{"formula": "C21H14F2OS", "sg": "P21", "xc": "r²SCAN+rVV10 shifted to the HSE06 gap", "RI (long-wavelength limit)": 1.90, "optical dielectric constant": 3.60, "n(589 nm)": 2.00, "long-wavelength Δn": 0.565, "Δn at 589 nm": 0.720, "Abbe value": 11}
{"formula": "Cm2O2(CN2)", "sg": "P-3m1, trigonal", "xc": "r²SCAN shifted to the HSE06 gap", "RI (long-wavelength limit)": 2.07, "optical dielectric constant": 4.28, "n(589 nm)": 2.12, "long-wavelength Δn": 0.293, "Δn at 589 nm": 0.320, "Abbe value": 30}
{"formula": "type-IV clathrate Si", "sg": "P6/mmm, hexagonal", "xc": "r²SCAN shifted to the HSE06 gap", "RI (long-wavelength limit)": 3.07, "optical dielectric constant": 9.40, "n(589 nm)": 3.45, "long-wavelength Δn": 0.027, "Δn at 589 nm": 0.042, "photon energy at which the direct absorption coefficient reaches 1 μm⁻¹ [eV]": 2.39, "experimental value": "Si (Fd-3m): refractive index 3.3945 (at 5500 nm, 30 K, minimum-deviation prism refractometry at 5.5 µm); Si (phase not stated): electronic permittivity 12 (optical dielectric constant)"}
{"formula": "Sn3F8", "sg": "P21/c", "xc": "r²SCAN+rVV10 shifted to the HSE06 gap", "RI (long-wavelength limit)": 1.72, "optical dielectric constant": 2.97, "n(589 nm)": 1.76, "long-wavelength Δn": 0.043, "Δn at 589 nm": 0.049, "Abbe value": 27}
{"formula": "Fr5AgSb2", "sg": "R-3m", "xc": "r²SCAN+rVV10 shifted to the HSE06 gap", "RI (long-wavelength limit)": 2.76, "optical dielectric constant": 7.63, "n(589 nm)": 3.71, "long-wavelength Δn": 0.218, "Δn at 589 nm": 0.917, "photon energy at which the direct absorption coefficient reaches 1 μm⁻¹ [eV]": 1.56}
{"formula": "Ir1 Rb1 Se2", "sg": "P-3m1, trigonal", "xc": "r²SCAN+rVV10 shifted to the HSE06 gap", "RI (long-wavelength limit)": 2.87, "optical dielectric constant": 8.24, "n(589 nm)": 3.33, "long-wavelength Δn": 0.493, "Δn at 589 nm": 0.671, "photon energy at which the direct absorption coefficient reaches 1 μm⁻¹ [eV]": 2.22}
{"formula": "Al1 Ce1 K1 S4", "sg": "P2_1/m, monoclinic", "xc": "r²SCAN+rVV10 shifted to the HSE06 gap", "RI (long-wavelength limit)": 2.58, "optical dielectric constant": 6.64, "n(589 nm)": 3.04, "long-wavelength Δn": 0.343, "Δn at 589 nm": 0.527, "photon energy at which the direct absorption coefficient reaches 1 μm⁻¹ [eV]": 1.33}
{"formula": "As2 Lu1 O8 Rb3", "sg": "P-3m1, trigonal", "xc": "r²SCAN shifted to the HSE06 gap", "RI (long-wavelength limit)": 1.68, "optical dielectric constant": 2.82, "n(589 nm)": 1.70, "long-wavelength Δn": 0.005, "Δn at 589 nm": 0.005, "Abbe value": 56}